According to hybrid DFT (HSE06), ordered Ga$_{0.25}$Al$_{0.75}$P [Pmm2] (-0.75% biaxial strain parallel to (100)) has a calculated lowest direct band-gap energy E$_{dir}$ of 2.209 eV.
According to optB88-vdW, Cu2SiO3 [Cmc21] (-1.6% biaxial strain in the (100) plane) has a calculated lowest direct band-gap energy E$_{dir}$ of 1.252 eV.
At the DSH level, TaTe$_{2}$H [R3m] shows a calculated lowest direct band-gap energy E$_{dir}$ of 2.293 eV.
According to GW (G₀W₀@r2SCAN), calcium phosphide (Ca$_{3}$P$_{2}$) [P6$_{3}$/mmc] has a calculated lowest direct band-gap energy E$_{dir}$ of 2.944 eV and a median photon energy of the optical transitions of 5.584 eV.
According to DSH, nitrosyl bromide (NOBr) [Pnma] has a calculated lowest direct band-gap energy E$_{dir}$ of 2.376 eV.
At the evGW0@PBEsol level, In2C3N6 [C2/m] shows a calculated lowest direct band-gap energy E$_{dir}$ of 3.310 eV.
At the PBE0 level, SiP$_{2}$O$_{6}$F$_{2}$ [P-3] (+0.75% biaxial strain parallel to (0001)) shows a calculated lowest direct band-gap energy E$_{dir}$ of 9.456 eV.
According to hybrid DFT (HSE06), TiSnO$_{4}$ [I-4m2] (+3% biaxial strain parallel to (001)) has a calculated lowest direct band-gap energy E$_{dir}$ of 4.129 eV.
According to r2SCAN+SOC, ordered Ga$_{0.5}$Al$_{0.5}$P$_{0.5}$Sb$_{0.5}$ [Pmm2] has a calculated lowest direct band-gap energy E$_{dir}$ of 0.592 eV.
According to hybrid DFT (HSE06), Y2InGaN4 [Amm2] has a calculated lowest direct band-gap energy E$_{dir}$ of 2.253 eV.
At the HSEsol level, CaCu$_{2}$O$_{2}$ [I4$_{1}$/amd] shows a calculated lowest direct band-gap energy E$_{dir}$ of 2.682 eV.
At the hybrid DFT (HSE06) level, ordered Cs$_{1.5}$Rb$_{0.5}$Te [P-4m2] shows a calculated lowest direct band-gap energy E$_{dir}$ of 2.572 eV, a direction-averaged hole mass m$_{h}$ (harmonic mean) of 1.957 m_0, a shear modulus (VRH average) of 4.52 GPa, an E$_{Hill}$ of 11.91 GPa, an elastic constant C$_{11}$ of 16.71 GPa and an elastic constant C$_{12}$ of 8.61 GPa.
At the hybrid DFT (HSE06) level, ordered CdS$_{0.5}$Se$_{0.5}$ [P3m1] shows a calculated lowest direct band-gap energy E$_{dir}$ of 1.714 eV.
According to HISS+SOC, Sc$_{2}$BiSbO$_{8}$ [Immm] has a calculated lowest direct band-gap energy E$_{dir}$ of 3.479 eV and a direction-averaged hole mass m$_{h}$ (harmonic mean) of 1.527 m_0.
According to HSE06+D3(BJ), C$_{6}$H$_{8}$O$_{4}$ [P1] (at 4 gigapascals) has a calculated lowest direct band-gap energy E$_{dir}$ of 4.864 eV.
According to WC, CsAuSe$_{2}$O$_{8}$ [P-1] has a calculated lowest direct band-gap energy E$_{dir}$ of 2.085 eV.
At the HSE06+D3 level, CIP [Pmmn] shows a calculated lowest direct band-gap energy E$_{dir}$ of 4.002 eV and a direction-averaged hole mass m$_{h}$ (harmonic mean) of 1.714 m_0.
According to HSE06+D3(BJ), sulfur (S) [P2$_{1}$/c] has a calculated lowest direct band-gap energy E$_{dir}$ of 3.388 eV.
At the HSE06+D3 level, indium monoselenide (InSe) [C2/m] (+2% [100] uniaxial strain, lateral dimensions fixed) shows a calculated lowest direct band-gap energy E$_{dir}$ of 1.978 eV, an E$_{strained}$ − E$_{unstrained}$ of 3.523 meV atom⁻¹ and a tension-positive uniaxial stress of 2.002 GPa. In the lab, unstrained InSe (layered) shows a smallest direct gap of 1.42 eV (optical).
According to evGW@r2SCAN, ordered In$_{0.4}$Al$_{0.6}$As$_{0.4}$Sb$_{0.6}$ [R3m] ((0001) biaxial strain, ε$_{∥}$ = -4.5%, ε$_{⊥}$ = 0) has a calculated lowest direct band-gap energy E$_{dir}$ of 1.588 eV.
At the HSEsol level, La$_{2}$BiSbO$_{6}$ [R3] (keeping the Y$_{2}$BiSbO$_{6}$ lattice) shows a calculated lowest direct band-gap energy E$_{dir}$ of 3.893 eV.
According to hybrid DFT (HSE06), IrPS [P2$_{1}$3] (under uniaxial strain of +1.2% in the [001] direction) has a calculated lowest direct band-gap energy E$_{dir}$ of 3.192 eV, an E$_{strained}$ − E$_{unstrained}$ of 3.008 meV atom⁻¹ and a tension-positive uniaxial stress of 5.327 GPa.
At the rSCAN level, ordered In$_{0.5}$Ga$_{1.5}$O$_{3}$ [R-3] shows a calculated lowest direct band-gap energy E$_{dir}$ of 3.064 eV. Experimentally, In0.5Ga1.5O3 (alloy, monoclinic beta-Ga2O3 type (dominant), C2/m) has a band gap of 4.55 eV (film).
At the PBE0-1/3 level, antifluorite potassium oxide shows a calculated lowest direct band-gap energy E$_{dir}$ of 5.049 eV.